DFT results

When PtMg2Si (P6_3/mmc) is calculated with r2SCAN, the vibrational entropy (50 K) is 9.6 J/(mol K), the vibrational entropy (100 K) is 34.0 J/(mol K), the vibrational entropy (200 K) is 80.0 J/(mol K), the vibrational entropy (298 K) is 114.0 J/(mol K), the vibrational entropy (600 K) is 180.0 J/(mol K) and the vibrational entropy (1000 K) is 230.0 J/(mol K).
We ran r2SCAN+rVV10 on Ca3As2P (P-62m) and found that its vibrational entropy (50 K) is 14.4 J/(mol K), its vibrational entropy (100 K) is 57.6 J/(mol K), its vibrational entropy (200 K) is 135.0 J/(mol K), its vibrational entropy (298 K) is 189.0 J/(mol K), its vibrational entropy (600 K) is 289.8 J/(mol K) and its vibrational entropy (1000 K) is 365.4 J/(mol K).
When Sr3B2O6 (R-3c) is calculated with r2SCAN, the vibrational entropy (50 K) is 19 J/(mol K), the vibrational entropy (100 K) is 64 J/(mol K), the vibrational entropy (200 K) is 152 J/(mol K), the vibrational entropy (298 K) is 222 J/(mol K), the vibrational entropy (600 K) is 374 J/(mol K) and the vibrational entropy (1000 K) is 502 J/(mol K).
We ran r2SCAN on full-Heusler AlMnCo2 and found that its vibrational entropy (50 K) is 2.4 J/(mol K), its vibrational entropy (100 K) is 17.6 J/(mol K), its vibrational entropy (200 K) is 58.0 J/(mol K), its vibrational entropy (298 K) is 90.8 J/(mol K), its vibrational entropy (600 K) is 155.6 J/(mol K) and its vibrational entropy (1000 K) is 205.6 J/(mol K).
When NaGdRe4O16·4H2O (P-4n2) is calculated with r2SCAN, the vibrational entropy (50 K) is 112 J/(mol K), the vibrational entropy (100 K) is 265 J/(mol K), the vibrational entropy (200 K) is 520 J/(mol K), the vibrational entropy (298 K) is 721 J/(mol K), the vibrational entropy (600 K) is 1156 J/(mol K) and the vibrational entropy (1000 K) is 1527 J/(mol K).
When Al9Fe2 (P2_1/c) is calculated with r2SCAN, the vibrational entropy (50 K) is 13 J/(mol K), the vibrational entropy (100 K) is 63 J/(mol K), the vibrational entropy (200 K) is 177 J/(mol K), the vibrational entropy (298 K) is 267 J/(mol K), the vibrational entropy (600 K) is 447 J/(mol K) and the vibrational entropy (1000 K) is 584 J/(mol K).
We ran r2SCAN on K2GeI6O18 (R-3) and found that its vibrational entropy (50 K) is 68 J/(mol K), its vibrational entropy (100 K) is 200 J/(mol K), its vibrational entropy (200 K) is 446 J/(mol K), its vibrational entropy (298 K) is 637 J/(mol K), its vibrational entropy (600 K) is 1042 J/(mol K) and its vibrational entropy (1000 K) is 1369 J/(mol K).
We ran r2SCAN on TiGeO4 (I-4m2) and found that its vibrational entropy (50 K) is 2.4 J/(mol K), its vibrational entropy (100 K) is 15.6 J/(mol K), its vibrational entropy (200 K) is 52.8 J/(mol K), its vibrational entropy (298 K) is 90.0 J/(mol K), its vibrational entropy (600 K) is 175.8 J/(mol K) and its vibrational entropy (1000 K) is 247.2 J/(mol K).
We ran r2SCAN+rVV10 on Ba2GeSe2S2 (P2_1/m) and found that its vibrational entropy (50 K) is 44.8 J/(mol K), its vibrational entropy (100 K) is 111.3 J/(mol K), its vibrational entropy (200 K) is 207.2 J/(mol K), its vibrational entropy (298 K) is 270.9 J/(mol K), its vibrational entropy (600 K) is 389.2 J/(mol K) and its vibrational entropy (1000 K) is 477.4 J/(mol K).
When sulvanite-type NbCu3S4 is calculated with r2SCAN, the vibrational entropy (50 K) is 26.4 J/(mol K), the vibrational entropy (100 K) is 79.2 J/(mol K), the vibrational entropy (200 K) is 172.8 J/(mol K), the vibrational entropy (298 K) is 241.6 J/(mol K), the vibrational entropy (600 K) is 372.8 J/(mol K) and the vibrational entropy (1000 K) is 472.8 J/(mol K).
We ran r2SCAN on Cu2YF6 (C2/m) and found that its vibrational entropy (50 K) is 27.0 J/(mol K), its vibrational entropy (100 K) is 81.0 J/(mol K), its vibrational entropy (200 K) is 180.9 J/(mol K), its vibrational entropy (298 K) is 256.5 J/(mol K), its vibrational entropy (600 K) is 403.2 J/(mol K) and its vibrational entropy (1000 K) is 515.7 J/(mol K).
When YCaP7O20 (C2/c) is calculated with r2SCAN, the vibrational entropy (50 K) is 52 J/(mol K), the vibrational entropy (100 K) is 148 J/(mol K), the vibrational entropy (200 K) is 336 J/(mol K), the vibrational entropy (298 K) is 496 J/(mol K), the vibrational entropy (600 K) is 870 J/(mol K) and the vibrational entropy (1000 K) is 1201 J/(mol K).
We ran r2SCAN on fergusonite NbTmO4 and found that its vibrational entropy (50 K) is 7.2 J/(mol K), its vibrational entropy (100 K) is 29.4 J/(mol K), its vibrational entropy (200 K) is 76.8 J/(mol K), its vibrational entropy (298 K) is 117.6 J/(mol K), its vibrational entropy (600 K) is 206.4 J/(mol K) and its vibrational entropy (1000 K) is 279.0 J/(mol K).
When SbAsTeSe2 (R3m) is calculated with r2SCAN+rVV10, the vibrational entropy (50 K) is 37.0 J/(mol K), the vibrational entropy (100 K) is 95.0 J/(mol K), the vibrational entropy (200 K) is 172.0 J/(mol K), the vibrational entropy (298 K) is 219.5 J/(mol K), the vibrational entropy (600 K) is 305.5 J/(mol K) and the vibrational entropy (1000 K) is 369.0 J/(mol K).
When HoAsSe (Pnma) is calculated with r2SCAN, the vibrational entropy (50 K) is 11.7 J/(mol K), the vibrational entropy (100 K) is 40.2 J/(mol K), the vibrational entropy (200 K) is 83.7 J/(mol K), the vibrational entropy (298 K) is 111.9 J/(mol K), the vibrational entropy (600 K) is 163.2 J/(mol K) and the vibrational entropy (1000 K) is 201.3 J/(mol K).
We ran r2SCAN on PdNi3Ti2HfAs4 (Pm) and found that its vibrational entropy (50 K) is 25 J/(mol K), its vibrational entropy (100 K) is 101 J/(mol K), its vibrational entropy (200 K) is 241 J/(mol K), its vibrational entropy (298 K) is 340 J/(mol K), its vibrational entropy (600 K) is 524 J/(mol K) and its vibrational entropy (1000 K) is 662 J/(mol K).
When PuB6 (Pm-3m) is calculated with r2SCAN, the vibrational entropy (50 K) is 11.9 J/(mol K), the vibrational entropy (100 K) is 28.7 J/(mol K), the vibrational entropy (200 K) is 59.5 J/(mol K), the vibrational entropy (298 K) is 91.0 J/(mol K), the vibrational entropy (600 K) is 174.3 J/(mol K) and the vibrational entropy (1000 K) is 252.7 J/(mol K).
We ran r2SCAN+rVV10 on AgBiP2Se6 (R-3) and found that its vibrational entropy (50 K) is 82 J/(mol K), its vibrational entropy (100 K) is 179 J/(mol K), its vibrational entropy (200 K) is 313 J/(mol K), its vibrational entropy (298 K) is 402 J/(mol K), its vibrational entropy (600 K) is 569 J/(mol K) and its vibrational entropy (1000 K) is 695 J/(mol K).
When NiZnSb (F-43m) is calculated with r2SCAN, the vibrational entropy (50 K) is 10.8 J/(mol K), the vibrational entropy (100 K) is 37.5 J/(mol K), the vibrational entropy (200 K) is 79.5 J/(mol K), the vibrational entropy (298 K) is 107.4 J/(mol K), the vibrational entropy (600 K) is 158.4 J/(mol K) and the vibrational entropy (1000 K) is 196.5 J/(mol K).
When Sr2BaO3 (P-3m1) is calculated with r2SCAN, the vibrational entropy (50 K) is 16.2 J/(mol K), the vibrational entropy (100 K) is 56.4 J/(mol K), the vibrational entropy (200 K) is 129.6 J/(mol K), the vibrational entropy (298 K) is 181.8 J/(mol K), the vibrational entropy (600 K) is 281.4 J/(mol K) and the vibrational entropy (1000 K) is 356.4 J/(mol K).
Experiment gives TiCaO3 (Pnma) a standard entropy of 93.65 J/(mol K) (298.15 K, evaluated compilation). When TiCaO3 (P2_1/c) is calculated with r2SCAN, the vibrational entropy (50 K) is 4.5 J/(mol K), the vibrational entropy (100 K) is 19.5 J/(mol K), the vibrational entropy (200 K) is 57.5 J/(mol K), the vibrational entropy (298 K) is 91.5 J/(mol K), the vibrational entropy (600 K) is 166.0 J/(mol K) and the vibrational entropy (1000 K) is 226.5 J/(mol K).
When LaHBr2 (P63/mmc) is calculated with r2SCAN+rVV10, the vibrational entropy (50 K) is 19.6 J/(mol K), the vibrational entropy (100 K) is 52.8 J/(mol K), the vibrational entropy (200 K) is 98.8 J/(mol K), the vibrational entropy (298 K) is 128.8 J/(mol K), the vibrational entropy (600 K) is 188.4 J/(mol K) and the vibrational entropy (1000 K) is 236.4 J/(mol K).
When Sc4O (Cmce) is calculated with r2SCAN, the vibrational entropy (50 K) is 7.0 J/(mol K), the vibrational entropy (100 K) is 34.0 J/(mol K), the vibrational entropy (200 K) is 91.5 J/(mol K), the vibrational entropy (298 K) is 134.0 J/(mol K), the vibrational entropy (600 K) is 216.5 J/(mol K) and the vibrational entropy (1000 K) is 279.0 J/(mol K).
When C8H12FeK2N12 (R-3) is calculated with r2SCAN+rVV10, the vibrational entropy (50 K) is 77 J/(mol K), the vibrational entropy (100 K) is 203 J/(mol K), the vibrational entropy (200 K) is 406 J/(mol K), the vibrational entropy (298 K) is 574 J/(mol K), the vibrational entropy (600 K) is 945 J/(mol K) and the vibrational entropy (1000 K) is 1284 J/(mol K).